Computed values

crystal, space group, system, functional, remark, result, lab value
Cd1 Ga1 P1 S1, "R3m, No. 160", -, DFT-r2SCAN, signs depend on the cell's orientation, piezoelectric coefficient d15 -2.1 pC/N; piezoelectric coefficient d22 -0.3 pC/N; piezoelectric coefficient d31 -0.9 pC/N; piezoelectric coefficient d33 1.6 pC/N, -
Ba2 Cu2 Np1 S5, "C2/m, No. 12", 237Np Mössbauer spectrum, DFT-r2SCAN, -, Np isomer shift relative to NpAl2 3 mm/s, -
Ca1 In6 Sc1, "P4/mmm, No. 123", -, DFT-r2SCAN, -, B0 52 GPa, -
Ba6 S1 Se2 Te3, "C2/m, No. 12", -, r2SCAN and r2SCAN+rVV10, -, ε(0) 11.9, -
YOsIr, Amm2, (311) surface, DFT-r2SCAN, -, specific surface energy 2.17 J/m^2, -
Na4Cu(P3O9)2·4H2O, P-1, -, r2SCAN+U, -, "calculated smallest direct band-gap energy Eg,dir 3.02 eV", -
Cu5 Lu1, "F-43m, No. 216", -, DFT-r2SCAN, -, shear modulus of elasticity 42.9 GPa; elastic modulus 116 GPa; ν 0.35; crystal density 9.94 g/cm³; bulk modulus (K) 129 GPa; universal elastic anisotropy index 0.01, -
hcp Sm, -, -, DFT-r2SCAN, -, B0 35 GPa, Sm (R-3m): bulk modulus 37.8 GPa (CRC handbook value)
Al1 Mg3, "Pm-3m, No. 221", -, DFT-r2SCAN, -, position of the reflectivity dip 660 nm; reflectance R(λ_dip) 82 %, -
Fe1 Si2, "C2/m, No. 12", -, DFT-r2SCAN, -, magnetization M 0.03 μB per atom, -
Au2 Pd3 Sc2, "C2/m, No. 12", -, DFT-r2SCAN, -, absorptive part of the interband relative permittivity at 3 eV 16; absorptive part of the interband relative permittivity at 5 eV 8.2, -
MoFe6Al5, Cmmm, -, DFT-r2SCAN, -, ρλ along the worst axis 41.2 ×10⁻¹⁶ Ω m², -
C1 Mg1 N2, "R-3m, No. 166", P = 12 GPa, DFT-r2SCAN, -, change in cell volume -9.405 %, -
Cu2Al4AsPSe4, C222, -, optB88-vdW, doubtful: it includes the strain energy of another functional's geometry, E_f -0.67 eV atom⁻¹, -
Bi1 Hf2 Pt9, "P4/mmm, No. 123", -, DFT-HSE06, -, DOS within ~0.4 eV of EF 0.278 states/eV per atom, -
Ca1 Ga4 Se7, "Pmn21, No. 31", -, r2SCAN+rVV10, -, 11 component of the elastic stiffness tensor in Voigt notation 49.1 GPa; 12 component of the elastic stiffness tensor in Voigt notation 15.8 GPa; 13 component of the elastic stiffness tensor in Voigt notation 7.8 GPa; 22 component of the elastic stiffness tensor in Voigt notation 58.9 GPa; 23 component of the elastic stiffness tensor in Voigt notation 2.5 GPa; 33 component of the elastic stiffness tensor in Voigt notation 54.2 GPa, -
SrNb6O16, Amm2, -, DFT-r2SCAN, -, na 2.610; nb 2.243; index of refraction for c-polarized light 2.311, -
glassy La20Al20O60, -, "Si_O, mean of the individual site values", DFT-HSE06, this method missed its lab check; a learned potential made the glass; often inside a band, "vertical defect level above Ev, charge state 0 to -1 5.65 eV; vertical CTL (0 → -1) depth from the CBM -0.38 eV", -
glassy Sb26Te74, -, -, r2SCAN+rVV10, a learned potential made the glass, volumetric mass density 5.91 g/cm³, -
S28 Ti9, "P321, No. 150", (10-12) slab, r2SCAN+rVV10, -, specific surface energy 0.18 J/m^2, -
Fe3 Mo5 N8, "C2/m, No. 12", -, DFT-r2SCAN, -, electronic density of states at the Fermi level N(EF) 0.20 per eV per atom, -
YPtAs, P63/mmc, "neutral As-on-Pt antisite, 36-atom cell", DFT-r2SCAN, -, DOS within ~0.4 eV of EF 0.293 states/eV per atom, -
tetragonal CuAlSe2(103) grown on rhombohedral Sr3V2O8(01-15), -, -, r2SCAN+rVV10 with HSE06 band edges, -, barrier height for holes going from CuAlSe2 to Sr3V2O8 3.65 eV; barrier height for electrons going from Sr3V2O8 to CuAlSe2 0.730 eV, -
Al1 La3 Mg1 Se7, "P63, No. 173", -, r2SCAN+rVV10, -, "bulk-to-shear modulus ratio 2.02; vl 4.00 km s⁻¹; transverse elastic wave velocity vt 2.19 km s⁻¹; mean sound velocity vm 2.44 km s⁻¹; Debye temperature (ΘD) 246 K; κL,min 0.53 W/mK", -